- Gd5Si4 (Pnma, 36 atoms per cell, 298 K, diffraction): unit-cell volume (measured) 854 Å³
- BaB6 (cubic, Pm-3m, 7 atoms per cell): unit-cell volume (measured) 77 Å³
- AuIn2 (CaF2 type, Fm-3m, 12 atoms per cell): unit-cell volume (measured) 277 Å³
- LuMnO3 (Pnma, 20 atoms per cell, 8 K, neutron powder diffraction): unit-cell volume (measured) 219 Å³
- ScNiBi (F-43m, Z = 4, powder XRD): unit-cell volume (measured) 236 Å³
- H21C6N2Cl3 (P21, Z = 2, diffraction): unit-cell volume (measured) 632 Å³
- C10H8AgClN2 (C2/c, Z = 4, 298 K, diffraction): unit-cell volume (measured) 915 Å³
- Ag3AuTe2 (petzite, cubic, I4132, 48 atoms per cell): unit-cell volume (measured) 1120 Å³
- K2TiSi3O9 (P63/m, 30 atoms per cell, diffraction): unit-cell volume (measured) 395 Å³
- Sc2O3 (body-centred cubic, Ia-3, 80 atoms per cell): unit-cell volume (measured) 944 Å³
- Cs2OsBr6 (Fm-3m, Z = 4, single crystal, 80 K, single-crystal X-ray diffraction): unit-cell volume (measured) 1180 Å³
- TbPO4 (I41/amd, 24 atoms per cell, diffraction): unit-cell volume (measured) 292 Å³
- Cu (Fm-3m, 4 atoms per cell, diffraction): unit-cell volume (measured) 46 Å³
- Li3Sb (β, cubic, Fm-3m, Z = 4): unit-cell volume (measured) 282 Å³
- AgH6C6NO2 (P21/c, 64 atoms per cell, 150 K, diffraction): unit-cell volume (measured) 653 Å³
- ZrSiO4 (zircon, I41/amd, Z = 4, single crystal, nonmetamict): unit-cell volume (measured) 261 Å³